Task: estimate the r²SCAN result for the (0001) surface of alpha-Ga2O3 (space group R-3c) (6.7 Å film).
Answer: computed band gap 3.7 eV
Measurements on bulk Ga2O3 (α, corundum, R-3c) find a band gap of 5.1 eV.

Q: What does HSE06 give for ZnGeP (space group C2/m)?
A: The computed band gap is 0.5 eV.

Q: What does PBEsol give for the manganese nickel arsenide MnNi$_{2}$As (space group P4/mmm) (-2.4% biaxial strain parallel to (001))?
A: The computed band gap is 0.0 eV.

Task: estimate the DD-r2SCANH with spin-orbit coupling result for the calcium zirconium titanium oxide CaZrTi$_{2}$O$_{7}$ (space group P$\bar{1}$).
Answer: computed band gap 5.2 eV

Q: What does N12-SX give for TiSi (space group Cmcm)?
A: The computed band gap is 0.0 eV.
When TiSi (Pnma) is measured, the band gap is 0 eV (metallic, no gap).

Q: What does r2SCANh give for the barium cobalt fluoride BaCoF$_{4}$ (space group Cmc2$_{1}$)?
A: The computed band gap is 3.9 eV.

Task: estimate the optB86b-vdW result for FrLiPo (space group P4/nmm).
Answer: computed band gap 1.2 eV

Q: What does HSE06 give for the barium niobium oxide Ba$_{5}$Nb$_{2}$O$_{9}$ (space group P6$_{3}$/mmc)?
A: The computed band gap is 0.6 eV.

Task: estimate the r²SCAN result for the Rh-Ag-Zn compound Rh$_{2}$AgZn$_{9}$ (space group P4/mmm).
Answer: computed band gap 0.0 eV

Q: What does HSE06 give for SbF$_{5}$ (space group C2/c)?
A: The computed band gap is 6.3 eV.

Q: What does HSE06 give for the calcium cadmium aluminum selenide CaCd$_{2}$Al$_{2}$Se$_{6}$ (space group P1)?
A: The computed band gap is 2.6 eV.

Q: What does HSE06 give for SmYS2Cl2 (space group Pmm2) (remark: 4f levels left out)?
A: The computed band gap is 3.8 eV.

Q: What does HSE06 give for the radium telluride RaTe (space group P6$_{3}$/mmc)?
A: The computed band gap is 2.7 eV.

Task: estimate the r2SCAN+rVV10 result for the potassium lithium zirconium telluride KLiZrTe$_{3}$ (space group P2$_{1}$/m).
Answer: computed band gap 0.6 eV

Task: estimate the HSE06 result for zinc-blende MgTe (uniaxial strain ∥ [111]: -3%).
Answer: computed band gap 3.1 eV
Experiment gives unstrained MgTe (F-43m) a band gap of 3.5 eV (quoted in the Experimental column of Table 1).

Task: estimate the PBEsol+D3 result for the lithium arsenide Li$_{3}$As (space group P6$_{3}$/mmc).
Answer: computed band gap 0.5 eV